Simulation summary

compound	space group	system	theory	remark	result	expt.
Ta2WMoP4	P-6m2	(11-20) surface, 4.9 Å film	r²SCAN+rVV10	-	E_surf 2.57 J m-2	-
Hf1 Ni1 Si1	Pnma, #62	electrons	HSE06 + spin-orbit coupling	-	Seebeck coefficient S at T = 900 K and doping concentration 1e+18 cm⁻³ -36 μV K⁻¹; Seebeck coefficient S at T = 900 K and doping concentration 1e+19 cm⁻³ -37 μV K⁻¹; Seebeck coefficient S at T = 900 K and doping concentration 1e+20 cm⁻³ -47 μV K⁻¹; Seebeck coefficient S at T = 900 K and doping concentration 1e+21 cm⁻³ -90 μV K⁻¹	-
β-Ga2O3	C2/m, #12	N–Zn defect pair (N(O)–Zn(Ga))	PBE0	N_O–Zn_Ga(+1) is lower with its parts further apart; N_O–Zn_Ga(+1) has rearranged away from the named sites; the host may rearrange around N_O–Zn_Ga(+1)	binding energy for (N(O)-Zn(Ga))^{1+} from N(O)^{2+} + Zn(Ga)^{1-} (positive = bound) 1.03 eV	-
La3 Ni1 Ru1	Pmmn, #59	-	r2SCAN meta-GGA	-	volume scaling exponent of the magnetic moment 1.75; bulk modulus of elasticity 41.6 GPa	-
Fe1 Nb2 O9 Sr3	P-1, #2	-	r²SCAN+U	-	m_e* 1.10 m₀	-
Be1 S4 Zn3	I-42m, #121	-	r2SCAN meta-GGA	-	calculated E_g 3.37 eV	-
Li8 O6 Zr1	R-3, #148	-	r2SCAN meta-GGA	-	VB1–VB2 splitting 0.00 eV	-
Hf2ZnGa	Amm2	-	r²SCAN+SOC	-	DOS within ~0.2 eV of E_F 0.635 states/eV per atom; mean magnitude of the group velocity on the Fermi surface 4.724 10⁵ m/s	-
Ag2 In1 Mg1	P4/mmm, #123	-	r2SCAN meta-GGA	metallic, and in good metals electrons carry most of the heat	K/G 3.59; longitudinal wave velocity 3.55 km/s; sound velocity v_T (shear mode) 1.60 km/s; average acoustic velocity 1.80 km/s; Debye characteristic temperature 201 K; minimum lattice contribution to the thermal conductivity 0.53 W/(m K)	-
Ca2 Nb1 O6 Rh1	P21/c, #14	-	r2SCAN meta-GGA	-	modulus of rigidity (G) 88.1 GPa; E 228 GPa; Poisson coefficient 0.30; ρ 5.28 g/cm³; bulk modulus of elasticity 185 GPa; A_U 0.61	-
C10H8N6Se2Zn	Cmce, #64	-	r²SCAN+rVV10	-	Zn 3d electron count per atom (filled states) 9.9; mean energy of the filled zinc 3d states measured from the valence band edge -5.17 eV; C 2p electron count per atom (filled states) 2.3; mean energy of the filled carbon 2p states measured from the valence band edge -5.23 eV; N 2p electron count per atom (filled states) 3.4; mean energy of the filled nitrogen 2p states measured from the valence band edge -4.27 eV	-
C2 Hf2 Ta1	C2/c, #15	-	r2SCAN meta-GGA	-	C44 134 GPa; C55 187 GPa; C66 112 GPa; C15 -30.2 GPa; C25 3.5 GPa; C35 -3.2 GPa	-
β-TeO3	-	-	r²SCAN+rVV10	-	bulk modulus B 119 GPa	-
O2 Si1	P6322, #182	-	rigid-ion Morse (force field)	doubtful	mean atomic volume 17.0 Å3/atom	O2 Si1 (P3221): volume = 12.56 Å³/atom (298 K, diffraction)
Cu2NiIrO6	P1	-	r²SCAN+U	-	Cu 3d electron count per atom (filled states) 9.2; mean energy of the filled copper 3d states measured from the valence band edge -3.75 eV; Ni 3d electron count per atom (filled states) 8.2; mean energy of the filled nickel 3d states measured from the valence band edge -3.28 eV; Ir 5d electron count per atom (filled states) 6.2; mean energy of the filled iridium 5d states measured from the valence band edge -4.86 eV	-
WCo2Ni	I4/mmm	(100) surface, 7.2 Å film	r2SCAN meta-GGA	-	E_surf 3.39 J m-2	-
P63/mmc Ti3AlC2(0001) on a P-4m2 InGaP2(100) [zincblende (110)] substrate, lattice match 2	-	-	r²SCAN+rVV10	this method failed a lab check: work of separation	work of separation W_sep 3.19 J m-2	-
Ca1 Mn1 O6 Sb1	P-31c, #163	at 300 K	r²SCAN+U	metallic, and in good metals electrons carry most of the heat; the lattice part leaves out scattering by electrons, so may be too high	κ_lat (a axis) 6.2 W/(m K); κ_L,b 6.2 W/(m K); κ_lat (c axis) 2.5 W/(m K)	-
Au2 Ga1 Y1 Zn2	P-3m1, #164	-	r2SCAN meta-GGA	-	C_abs/V of a small sphere in water (400–700 nm) 16 μm²/μm³; C_abs/V of a small sphere in water (700–1350 nm) 3.5 μm²/μm³	-
M'-YTaO4	-	O interstitial	r²SCAN with HSE06 band edges	-	number of unpaired electrons in the +2 charge state 0.00; number of unpaired electrons in the +1 charge state 1; number of unpaired electrons in the 0 charge state 0.00; number of unpaired electrons in the -2 charge state 0.00	-
ordered Ga0.75Al0.25N	P-43m, #215	+1.6% biaxial strain in the (001) plane	HSE06 hybrid DFT	-	calculated E_g 3.43 eV	Ga0.75Al0.25N (alloy, P63mc): band gap = 3.95 eV (film, 106 nm, 300 K, spectroscopic ellipsometry)
Er5Au2Bi	I4/mcm	-	r2SCAN meta-GGA	metallic, and in good metals electrons carry most of the heat	K/G 2.52; longitudinal wave velocity 3.04 km/s; sound velocity v_T (shear mode) 1.55 km/s; average acoustic velocity 1.74 km/s; Debye characteristic temperature 174 K; minimum lattice contribution to the thermal conductivity 0.39 W/(m K)	-
Fe1 Pt1 Ru1 V1	Pmmm, #47	-	r2SCAN meta-GGA	-	μ_0M 0.53 T; P(E_F) -55 %	-
Ir2 Sr1	P63/mmc, #194	-	r2SCAN meta-GGA	-	C11 260 GPa; C12 132 GPa; C13 103 GPa; C33 263 GPa; C44 57.5 GPa	-
Ge1 Zn2	Fm-3m, #225	-	r2SCAN meta-GGA	-	calculated E_g 0.00 eV	-
ordered Cd0.5Zn0.5Se	I-42d, #122	-	r²SCAN+rVV10 and r²SCAN	-	largest thickness-shear coupling k² 1.0 %; largest effective transverse piezoelectric coefficient of a clamped film 0.17 C/m²; largest piezoelectric energy harvesting (PEH) figure of merit 0.3 GPa	-
S1 Sb2 Sr4	Cmce, #64	-	r²SCAN+rVV10	-	ΔE_f -1.53 eV atom⁻¹	-
Zn5S3Te2	C2	-3% uniaxial strain along [010]	Stillinger-Weber (force field)	-	lowest optical phonon frequency at Γ (imaginary shown as negative) 104.6 cm⁻¹	-
As2 La2 O2 Pd1 Zn1	P-4m2, #115	-	PBEsol+DMFT	-	largest screened d-shell local moment in the paramagnetic phase 0.057 Bohr magnetons; highest instantaneous on-site magnetic moment of the d electrons 0.768 Bohr magnetons; effective mass enhancement 1.024	-
Ga1 Pt1 V1	Cmmm, #65	-	r2SCAN meta-GGA	-	partial DOS of V 3d states at E_F per eV and V atom 0.68; partial DOS of Pt 5d states at E_F per eV and Pt atom 0.28; partial DOS of Ga 4s states at E_F per eV and Ga atom 0.021; partial DOS of Ga 4p states at E_F per eV and Ga atom 0.19	-
Au6 Ca2 Ge3	P-62m, #189	-	PBEsol + spin-orbit coupling	-	superconducting gap Δ 0.24 meV; relative width of the superconducting gap distribution 21 %; London penetration depth λ_L 74 nm; coherence length ξ 260 nm; electronic heat capacity coefficient renormalised by electron-phonon coupling 15 mJ/(K² mol of formula units); D(E_F) including both spins 0.35 per eV per atom	-
LiZn2InS4	I-42m	(101) surface	r²SCAN+rVV10	-	E_surf 0.72 J m-2	-